Computed values

formula & symmetry & system & measured & theory & remark & result \\
\hline
cubic pyrochlore AgSbO$_3$ & - & - & optical gap = 2.3 eV (at room temperature, by spectroscopic ellipsometry, on a polished pressed pellet) & HSE06 & - & calculated direct band gap 2.12 eV; calculated band gap including spin-orbit coupling 2.00 eV; calculated SOC-corrected minimum direct gap 2.00 eV \\
Fe(HF2)F2 & C2/c & - & - & HSE06 & - & calculated direct band gap 5.21 eV \\
Ru$_5$V$_3$ & Cmmm & - & - & r2SCAN & - & average volume per atom 13.5 Å3/atom \\
Cs3HgCd2Br9 & P-3m1 & - & - & r2SCAN+rVV10 & - & 4p orbital population per Br atom (occupied states) 5.7; barycentre of the filled part of the Br 4p band referenced to the valence band edge E$_v$ -1.40 eV \\
Cd$_2$HgS$_3$ & Cmc2$_1$ & sulfur vacancy, Wyck. 4a, frac. coords. 0 0.17 0.62 & - & r2SCAN+rVV10 with HSE06 band edges & further charges may be stable & (2+/0) charge transition level above the VBM 0.71 eV; (2+/0) charge transition level below the CBM 0.91 eV \\
Ni$_4$La$_4$As$_2$SbP & Imm2 & - & - & PBEsol+DMFT & - & maximum long-time d-shell magnetic moment in the paramagnetic phase 0.057 μB; instantaneous d-shell moment (maximum over sites) 0.990 μB; quasi-particle mass in units of the bare band mass 1.143 \\
ZnAu$_4$Ag & C2/m & - & - & r2SCAN & - & average volume per atom 16.9 Å3/atom \\
TaWNb4 & Cmmm & - & - & PET-OMat-S (machine-learned potential) & - & compression modulus 188 GPa \\
cubic Ir(111)/cubic CaO(100) stack & - & - & - & r2SCAN+rVV10 & this method failed a lab check: work of separation & work of separation per unit area 1.10 J m-2 \\
YbHCl & P4/nmm & evaluated at temperature T = 300 K & - & r2SCAN & - & phonon thermal conductivity (κ$_{ph}$) 3.2 W/m·K; k$_L$ (no isotope scattering) 3.2 W/m·K; κ$_{lat}$ (grain size 100 nm) 2.2 W/m·K; thermal diffusivity α (lattice only) 1.7 mm²/s; heat capacity at constant volume (C$_v$) 1.83 MJ/(m³ K); heat-capacity-weighted anharmonic linewidth-to-frequency ratio in percent 2.7 \\
antifluorite Mg2Ge & Fm-3m & - & refractive index = 3.73 & r2SCAN & - & strong optical absorption onset E$_{onset}$ at 10 μm⁻¹ 2.244 eV; R(589 nm) 44.43 %; refractive index at 589 nm 4.992; k (589 nm) 0.169; refractive index at 193 nm 0.588; k (193 nm) 2.230 \\
Cu$_6$Ba$_2$As$_3$ & P$\bar{6}$2m & - & - & r2SCAN & - & nearest-neighbour Cu–As distance 2.38 Å; nearest-neighbour Ba–As distance 3.38 Å \\
Ga$_4$IrFeY$_2$ & Amm2 & - & - & r2SCAN & - & Y-4d N(E$_F$) per eV per Y atom 0.60; Fe-3d N(E$_F$) per eV per Fe atom 1.06; Ir-5d N(E$_F$) per eV per Ir atom 0.43; Ga-4s N(E$_F$) per eV per Ga atom 0.026; Ga-4p N(E$_F$) per eV per Ga atom 0.25 \\
amorphous SiN:H (46 at.% Si, 33 at.% N and 21 at.% H, ρ = 2.543 g/cm³) & - & - & - & r2SCAN+rVV10 & a learned potential made the glass & P 2.1 GPa \\
ordered Hg$_{0.5}$Zn$_{0.5}$Te & P$\bar{4}$m2 & conduction electrons & - & r2SCAN + spin-orbit coupling & The undoped crystal's own electrons and holes change the coefficient by 10 μV/K or more up to 10¹⁸ per cm³ at 900 K, and the second set's often at heavier doping and lower temperature too. Those values hang on the gap, and on giving electrons and holes the same relaxation time. r2SCAN usually makes a gap too narrow. HSE06 gives these bands a gap of 0.67 eV & S (900 K, doping 1e+18 cm⁻³) -176 μV/K; S (900 K, doping 1e+19 cm⁻³) -129 μV/K \\
2H-CuAlO2 & P63/mmc & at 12 GPa & CuAlO2 (P63/mmc) at ambient pressure: volume = 9.99 Å³/atom (diffraction) & r2SCAN & - & average volume per atom 9.3 Å3/atom \\